Calculated properties

| formula | space group | system | method | remark | result | lab value |
|---|---|---|---|---|---|---|
| ordered Ta<sub>0.5</sub>Nb<sub>0.5</sub>P | P4/mmm | - | r2SCAN+SOC | - | formation enthalpy -0.59 eV/atom | - |
| NaCaBi | Pnma | temperature: 300 | Boltzmann equation in PET-MAD (on a structure that the potential relaxed and DFT didn't) | - | mean lattice thermal conductivity κ<sub>L</sub> at room temperature (BTE, machine learning potential) 0.60 W/(m K); κ<sub>L</sub> along the highest-κ<sub>L</sub> direction (BTE, MLIP, 300 K) 0.70 W/(m K); lowest principal lattice thermal conductivity (LTC) at room temperature from a phonon BTE calculation with a machine learning potential (MLP) 0.50 W/(m K); ratio of largest to smallest principal lattice thermal conductivity at room temperature from the phonon Boltzmann equation with a machine-learnt potential 1.47; κ<sub>L</sub>,avg (300 K, isotopically pure, BTE, MLIP) 0.60 W/(m K); phonon ⟨Γ/ω⟩ at room temperature (MLIP, BTE) 5.7 % | - |
| In<sub>3</sub>Te<sub>4</sub> | R-3m | - | r2SCAN+rVV10 | - | volume per atom 31.0 Å3/atom | - |
| B2NAs | P-4m2 | +2% biaxial strain in the (100) plane | revTPSS | - | strain energy per atom 11.38 meV per atom; average in-plane stress (tensile positive) 9.463 GPa | - |
| Ra<sub>2</sub>PbF<sub>6</sub> | I4/mmm | - | r2SCAN, of the electrons alone, at long wavelengths | - | n<sub>max</sub> − n<sub>min</sub> 0.016; n 1.606 | - |
| Ti2Mn3Si | P63/mmc | no spin | DFT (r2SCAN) | - | volume per atom 12.6 Å3/atom | - |
| D022 NbPd3 | I4/mmm | - | PET-OMAD-S (machine-learned potential) | - | volume per atom 15.0 Å3/atom | volume 15.01 Å³/atom (diffraction) |
| Mn<sub>3</sub>Fe<sub>2</sub>Se<sub>6</sub> | C2 | - | hybrid DFT (HSE06) | - | calculated smallest valence-to-conduction band separation at the same k-point 1.87 eV | - |
| ScInN2 | P4/mmm | -3% biaxial strain in the (001) plane | GW (G₀W₀@PBE) | - | calculated lowest direct band-gap energy E<sub>dir</sub> 1.823 eV | - |
| PdPtBr4 | P-1 | - | DFT (r2SCAN) | - | calculated smallest valence-to-conduction band separation at the same k-point 1.00 eV | - |
| cubic caesium silver bismuth chloride | - | at 2 GPa | DFT-PBEsol | without LO-TO splitting | highest phonon wavenumber at q = 0 (without LO–TO splitting) 301 cm^-1 | Cs2AgBiCl6 (Fm-3m) at ambient pressure: highest zone-centre phonon 280 cm⁻¹ (single crystal, Raman spectroscopy at 532 nm) |
| LaBiNb<sub>2</sub>O<sub>8</sub> | P2 | - | DFT (r2SCAN) | - | calculated density 6.78 g/cm^3; decomposition energy (negative if stable) 14 meV per atom; cohesive energy (E<sub>coh</sub>) 6.33 eV/atom | - |
| Nb<sub>2</sub>CuZn<sub>3</sub> | R-3m | - | DFT (r2SCAN) | - | Allen-Dynes logarithmic average frequency ω<sub>ln</sub> calculated with the r2SCAN functional 17.7 meV; λ<sub>L</sub> (clean limit, r2SCAN) 65 nm; clean-limit coherence length (r2SCAN) 2861 nm; λ⟨ω²⟩ (r2SCAN) 130 meV² | - |
| Ca<sub>2</sub>PI | R-3m | - | DFT-PBEsol | without LO-TO splitting | highest phonon wavenumber at q = 0 (without LO–TO splitting) 255 cm^-1 | - |
| KNaMgP | P4/nmm | - | r2SCAN+rVV10 | - | volume per atom 27.8 Å3/atom | - |
| BaBe<sub>4</sub>PdN<sub>4</sub> | P4/mcc | - | a learned potential, which relaxed it where DFT didn't | - | average atomic volume at the MLIP-relaxed geometry 13.85 Å3/atom; formation energy (MLIP relaxation, no DFT) -0.709 eV/atom; distance to the convex hull for the structure optimised solely with a machine-learnt potential 292 meV per atom | - |
| KAg<sub>3</sub>S<sub>2</sub> | P-3m1 | - | HSEsol | - | calculated VBM–CBM gap 2.50 eV | - |
| Sc4Se4S | P-1 | - | DFT (r2SCAN) | - | minimum ħω_p over polarizations 2.30 eV; solar absorptance of a flat surface 64 %; visible light transmittance of a film 200 nm thick 11 % | - |
| NbWC2 | P-6m2 | - | WC | - | D(E) averaged from about 0.2 eV below to about 0.2 eV above E<sub>F</sub> 0.436 states/eV per atom | - |
| zinc blende indium monophosphide | - | - | LDA+SOC | - | volume per atom 24.8 Å3/atom | volume 25.27 Å³/atom (diffraction) |
| Mo2RuCu | P4mm | - | PET-OMAD-S (machine-learned potential) | without LO-TO splitting | highest phonon wavenumber at q = 0 (without LO–TO splitting) 223 cm^-1 | - |
| YCo<sub>3</sub>B<sub>2</sub> | P6/mmm | spin polarisation off | DFT (r2SCAN) | - | formation enthalpy -0.39 eV/atom | - |
| CaPbLaF<sub>7</sub> | Imm2 | - | DFT (r2SCAN) | - | net magnetization 0.00 Bohr magnetons per atom | - |
| filled skutterudite LaFe<sub>4</sub>Sb<sub>12</sub> | - | double counting: fixed, kelvin: 600 | PBEsol+DMFT at 600 K with a fixed double counting | - | magnetic-ion share of the DMFT DOS at the gap edge where that share is smaller (0 if gapless or if a wide band sets the gap) 0.0 % | - |
| InNbS<sub>2</sub> | P-6m2 | - | r2SCAN+rVV10 | - | solar absorptance of a flat surface 52 %; −ε<sub>1</sub>/ε<sub>2</sub> at 633 nm 0.00; spectral reflectance at 633 nm 37 %; visible light transmittance of a film 10 nm thick 38 %; difference in reflectivity between polarization directions at a wavelength of 633 nm 1 points; intermediate-to-maximum principal plasma frequency ratio 1 | - |
| WSTe | P6<sub>3</sub>mc | nanosheet, N = 2 layers | PET-MAD-S 1.6+D3(BJ) (machine-learned potential) | - | energy of cleavage 0.51 J/m^2 | - |
| Lu2Zr3O9 | P1 | - | DFT (r2SCAN) | - | formation enthalpy -3.79 eV/atom | - |
| disodium tetrachloromercurate (Na<sub>2</sub>HgCl<sub>4</sub>) | Pbam | - | DFT (r2SCAN) | - | volume per atom 24.0 Å3/atom | - |
| ThCr2Si2-type SrCo2Si2 | I4/mmm | - | DFT (r2SCAN) | - | r2SCAN electron-phonon resistivity at room temperature in the lowest-resistivity direction 12.13 uOhm cm; ρ<sub>max</sub>/ρ<sub>min</sub> over crystal directions in r2SCAN 1.45; r2SCAN electron-phonon resistivity at 77 K in the Ziman approximation 2.02 uOhm cm; phonon-limited (1/ρ)(dρ/dT) at room temperature from r2SCAN 0.385 % per K; Drude relaxation time at room temperature (r2SCAN) 23.4 fs; Drude plasma frequency calculated with r2SCAN 3.70 eV | - |
| ZrNb<sub>2</sub>Fe<sub>3</sub>C | I4<sub>1</sub>/amd | - | DFT (r2SCAN) | - | net magnetization 0.83 Bohr magnetons per atom | - |
| Ge<sub>2</sub>Se<sub>3</sub>Cl<sub>2</sub> | Imm2 | - | r2SCAN+D4 | - | calculated density 3.82 g/cm^3 | - |
| NaNCO | R3m | (0001) plane strained biaxially by +1.5% | DFT-PBEsol | - | lowest zone-center optical phonon frequency (negative if imaginary) 113.6 cm^-1 | - |